Simulation summary

Compound & Symmetry & Case & experimental value & Method & Result \\
\hline
tetragonal Y-Zn-Sn compound YZnSn$_2$ & P4/mmm & - & - & r2SCAN & mean Bader charge on yttrium atoms 1.53 e; mean Bader charge on zinc atoms -0.25 e; mean Bader charge on tin atoms -0.64 e \\
monoclinic SrTeF$_6$ & C2/m & - & - & r2SCAN & m$_e$* (20° from c*) 1.8 m₀; effective mass of electrons along the crystallographic b axis 2.7 m₀; electron effective mass in a direction tilted 20 degrees from the a axis 7.7 m₀ \\
rhombohedral ordered Ga$_{0.5}$Al$_{1.5}$O$_3$ & R3 & - & - & r²SCAN+rVV10 & volume 8.7 A^3/atom \\
cubic SrLa$_2$O$_4$ (strontium lanthanum oxide) & Fd-3m & - & - & r2SCAN & root-mean-square displacement of Sr along one axis at 298 K 0.090 Å; root-mean-square displacement of La along one axis at 298 K 0.081 Å; root-mean-square displacement of O along one axis at 298 K 0.096 Å \\
α-BiB3O6 & C2 & - & bulk modulus 38 GPa (high-pressure powder XRD) & r²SCAN, Reuss's bound, as under hydrostatic pressure & bulk modulus K 28 GPa \\
AgInHfS3 & Cmcm & - & - & r2SCAN & S 3p orbital occupancy per atom 4.7; mean energy of the filled sulfur 3p states measured from the valence band edge -3.14 eV \\
tetragonal V-W-Cr compound V$_5$WCr$_4$ & P4/mmm & - & - & r2SCAN & total DOS at the Fermi energy calculated with SOC 0.90 per eV per atom; cohesive energy per atom with spin-orbit coupling (SOC) 4.45 eV/atom \\
YNi4Pt & Cmmm & - & - & r2SCAN & Curie temperature T$_C$ 307 K; T$_{ord}$ (mean field) 386 K; Curie–Weiss θ 385 K; bandwidth of the spin-wave dispersion 663 meV \\
HfZr2Ni3PdAs4 & Pm & - & - & r2SCAN & volume 16.7 A^3/atom \\
C15H14O4S & P-1 & - & - & r²SCAN+rVV10 & S 3p orbital occupancy per atom 1.6; mean energy of the filled sulfur 3p states measured from the valence band edge -7.42 eV \\
tetragonal Hf-Nb compound HfNb & P4/nmm & - & - & r2SCAN & Hf 5d projected DOS at the Fermi level (states/eV per Hf atom) 1.27; Nb 4d projected DOS at the Fermi level (states/eV per Nb atom) 1.12 \\
tetragonal Ta-Nb-Sn compound Ta$_2$Nb$_5$Sn & I4/mmm & - & - & r2SCAN & Ta 5d orbital occupancy per atom 3.9; band center ε_5d − E$_F$ of occupied Ta states -1.76 eV; Nb 4d orbital occupancy per atom 4.3; band center ε_4d − E$_F$ of occupied Nb states -1.77 eV; Sn 5s orbital occupancy per atom 1.2; band center ε_5s − E$_F$ of occupied Sn states -8.33 eV \\
tetragonal ZnSr$_2$Ge$_2$OS$_6$ (201) & P-42$_1$m & top layer S, then S, from the bulk band edges & - & HSE06 & surface ionization potential (IP) 7.12 eV \\
orthorhombic Au$_5$SbS$_4$ & Cmc2$_1$ & - & - & r²SCAN+rVV10 & formation enthalpy 0.03 eV/atom \\
C18H24N4O8S2 & P-1 & - & - & r²SCAN+rVV10 & mean Bader charge on carbon atoms 0.18 e; mean Bader charge on hydrogen atoms 0.27 e; mean Bader charge on oxygen atoms -1.38 e; mean Bader charge on nitrogen atoms -1.36 e; mean Bader charge on sulfur atoms 3.39 e \\
Lu6WO12 & P21/c & - & - & r2SCAN & formation enthalpy -3.55 eV/atom \\
tetragonal Sr$_2$Y$_2$Sn$_2$O (strontium yttrium tin oxide) & I4/mmm & - & - & r2SCAN & bulk modulus K 54 GPa \\
CaPdSeO6 & P312 & at 600 K & - & r2SCAN & lattice thermal conductivity (κ$_l$) along [100] 9.3 W/m·K; lattice thermal conductivity κ$_l$ in the b direction 9.3 W/m·K; lattice part of the thermal conductivity along c 3.0 W/m·K \\
interface between Os and GaAs (110) & - & - & - & r2SCAN & interfacial energy γ 1.99 J m-2 \\
rhombohedral Y$_2$AsS & R-3m & - & - & r2SCAN & reflectance at 450 nm 25 %; reflectance at 550 nm 17 %; reflectance at 633 nm 8 %; reflectance at 650 nm 5 % \\
tetragonal SrMnIrP$_2$ (strontium manganese iridium phosphide) & I-4m2 & - & - & r2SCAN & average spin moment per Mn atom including induced moments 2.87 μ_B \\
rhombohedral ZnPbH$_6$ (zinc lead hydride) & R-3m & - & - & r2SCAN & density 6.257 g/cc; average distance from each atom to its closest neighbor 1.794 Å; a-axis length 4.409 Å; cell parameter along the c axis 13.18 Å; average nearest-neighbor distance at the 6-coordinate Zn site 1.688 Å \\
tetragonal FeP$_2$ (iron phosphide) & I4/mcm & - & - & HISS & lowest ω$_{opt}$(Γ) (< 0 if imaginary) 136.9 1/cm \\
CsGeTaS5 & P-1 & - & CsGeTaS5 (triclinic): band gap 1.99 eV & HSE06 & calculated band gap E$_g$ 1.71 eV \\